Al$_4$FeCa [Pmma] | r²SCAN | states at the Fermi level per eV per atom of its element (Ca 3d): 0.20 | states at the Fermi level per eV per atom of its element (Fe 3d): 0.68 | states at the Fermi level per eV per atom of its element (Al 3p): 0.17
KC$_2$N$_2$I [C2/m] | r²SCAN | r2SCAN gap without the coupling: 4.63 eV
nickel trialuminide (NiAl$_3$) [P$\bar{1}$] | HSE06 | computed band gap: 0.00 eV [observed: NiAl3 (Pnma): band gap 0 eV (metallic, no gap)]
SC16 gallium(III) arsenide | r²SCAN | density: 5.70 g/cm³ | energy above competing phases: 164 meV/atom | cohesive energy: 3.14 eV/atom | states at Fermi level: 0.00 per eV per atom [observed: GaAs (F-43m): cohesive energy 3.34 eV per atom (with the zero-point energy taken out); GaAs (phase not stated): density 5.34 g/cm³ (single crystal, 4 K)]
ZnMgPbF$_6$ [P$\bar{3}$1c] | r²SCAN | distance to the next valence band: 0.48 eV
nickel tantalate (NiTa$_2$O$_6$) [P4$_2$/mnm] | r2SCAN+U | sizes of spin moments (with spin-orbit coupling, Ni): 1.71 μB
BiGaAu$_2$ [C2/m] | r²SCAN | unscreened plasma energy of free electrons: 8.24 eV | least unscreened plasma energy over polarisations: 7.98 eV | lowest plasmon: 10.44 eV | plasmonic quality −ε1/ε2 at 633 nm: 1.2 | sunlight absorbed by an opaque piece: 19 % | daylight through a 10 nm film: 17 %
Pt$_7$Ta [C2/m] | r²SCAN | elastic constant (C46): 0.7 GPa
Sc$_6$As$_2$TeSe$_3$ [C2/m] | r²SCAN | plasma frequency: 2.95 eV | rms Fermi velocity: 4.08 ×10⁵ m/s | resistivity times mean free path: 24.7 ×10⁻¹⁶ Ω m² | lowest plasma frequency: 2.18 eV | highest plasma frequency: 3.66 eV | resistivity times mean free path along best axis: 16.9 ×10⁻¹⁶ Ω m²
Al$_3$Cu$_2$Y [P6/mmm] | PBEsol | lowest optical phonon at the zone centre (negative if imaginary): 123.1 cm⁻¹ | resistivity from phonons at 300 K (in the basal plane): 17.73 μΩ cm | resistivity from phonons at 300 K (along c): 16.37 μΩ cm | electron-phonon coupling constant λ: 0.312 | electrons' mean free path at 300 K: 12.01 nm
wurtzite indium(III) nitride [P6$_3$mc], ε_[11$\bar{2}$0] = -1.6%, uniaxial | r²SCAN | lowest optical phonon at the zone centre (negative if imaginary): 84.63 cm⁻¹
SbB3O6 [C2] | HSE06 | computed band gap: 5.25 eV
ZnAu$_2$Cu$_9$ [P4/mmm] | r²SCAN | mean Bader basin volume (Cu): 11.6 Å³ | mean Bader basin volume (Au): 18.0 Å³ | mean Bader basin volume (Zn): 11.8 Å³
non-crystalline HfSiLaO$_x$ (Hf:Si:La = 58:24:18) | r2SCAN+rVV10 (remark: a learned potential made the glass; this method failed its lab check; its conductivities tend to be low) | Allen-Feldman thermal conductivity (100 K): 0.363 W/(m K) | Allen-Feldman thermal conductivity (150 K): 0.488 W/(m K) | Allen-Feldman thermal conductivity (200 K): 0.580 W/(m K) | Allen-Feldman thermal conductivity (250 K): 0.647 W/(m K) | Allen-Feldman thermal conductivity (400 K): 0.756 W/(m K) | Allen-Feldman thermal conductivity (500 K): 0.791 W/(m K)
Au2Bi2Sb [R-3m] | r2SCAN+rVV10 | plasma frequency: 8.19 eV | rms Fermi velocity: 11.2 ×10⁵ m/s | resistivity times mean free path: 8.69 ×10⁻¹⁶ Ω m² | lowest plasma frequency: 7.88 eV | highest plasma frequency: 8.78 eV | resistivity times mean free path along best axis: 8.03 ×10⁻¹⁶ Ω m²
yttrium orthoborate (YBO$_3$) [Cmcm] | r²SCAN | hole Frohlich coupling: 5.73 | mean longitudinal polar phonon: 76 meV